triclinic iron tungsten oxide (FeWO4) (P-1) | MACE-MPA-0 (machine-learned potential) | V/N: 12.1 A^3/atom; vs measured: FeWO4 (P2/c): volume = 11.31 Å³/atom (diffraction)
rhombohedral RuSn2TiBa4O12 (R-3m) | MACE-MPA-0+D3(BJ) (machine-learned potential) | V/N: 14.4 A^3/atom
orthorhombic Mg2GeO4 (Imma), -1% uniaxial strain along [001] | PBEsol | V/N: 10.3 A^3/atom; vs measured: unstrained Mg2GeO4 (Fd-3m): volume = 10.01 Å³/atom (diffraction)
ilmenite-type MgGeO3 | PBEsol | V/N: 9.8 A^3/atom; vs measured: volume = 9.67 Å³/atom (diffraction)
monoclinic PdTeSe (P21/c), +0.8% uniaxial strain along [010] | r2SCAN+rVV10 | V/N: 22.6 A^3/atom
rhombohedral Ti2SSeTe2 (R3m) | LDA | V/N: 22.1 A^3/atom
monoclinic C8H6Br2CuN2 (C2/m) | r2SCAN+rVV10 | V/N: 11.5 A^3/atom; vs measured: volume = 11.80 Å³/atom (138 K, diffraction)
orthorhombic barium zinc oxide (Ba4ZnO) (Cmcm) | r²SCAN | V/N: 45.1 A^3/atom
trigonal scandium aluminum gallium phosphide (ScAl6GaP8) (P3m1) | PET-MAD-S 1.6 (machine-learned potential) | V/N: 21.2 A^3/atom
tetragonal Tl2MgSiTe4 (I-42m) | r²SCAN | V/N: 32.5 A^3/atom
cubic barium titanium sulfide (BaTiS3) (Pm-3m) | PBEsol | V/N: 21.5 A^3/atom; vs measured: BaTiS3 (P63/mmc): volume = 22.92 Å³/atom (diffraction)
orthorhombic hafnium titanium cobalt boride (HfTiCo2B6) (Amm2), 1 + 1 superlattice | PBEsol | V/N: 8.5 A^3/atom
ZrTiSe4 (P2/m) | r2SCAN+rVV10 | V/N: 23.9 A^3/atom; vs measured: volume = 23.13 Å³/atom (diffraction)
triclinic cesium mercury hafnium sulfide (Cs2Hg3Hf2S8) (P-1) | HSE06 | V/N: 31.3 A^3/atom
orthorhombic YNi6Sn6 intermetallic (Immm) | r²SCAN | V/N: 16.6 A^3/atom
monoclinic TeSe2 (C2) | r2SCAN+D3(BJ) | V/N: 28.9 A^3/atom
orthorhombic Pd3Au3Al intermetallic (Cmmm) | r²SCAN | V/N: 16.7 A^3/atom
calcite-type MgCO3 | HSE06 | V/N: 9.3 A^3/atom; vs measured: volume = 9.32 Å³/atom (diffraction)
tetragonal CuHfGeAs (P4/nmm) | r2SCAN+rVV10 | V/N: 16.2 A^3/atom
trigonal tin silicide (Sn9Si7) (P3m1), at 4 GPa | GFN1-xTB (tight binding) | V/N: 26.3 A^3/atom
tetragonal W3MoCu2Co10 intermetallic (P4/mmm), at 7.5 GPa | MACE-MPA-0 (machine-learned potential) | V/N: 11.5 A^3/atom
rhombohedral ZnCd3S2Te2 (R3m) | MACE-MPA-0 (machine-learned potential) | V/N: 29.6 A^3/atom
Ga7P2As3Sb2 (Cm) | r²SCAN | V/N: 23.6 A^3/atom
monoclinic SrI2·2H2O (C2/c) | r²SCAN | V/N: 17.4 A^3/atom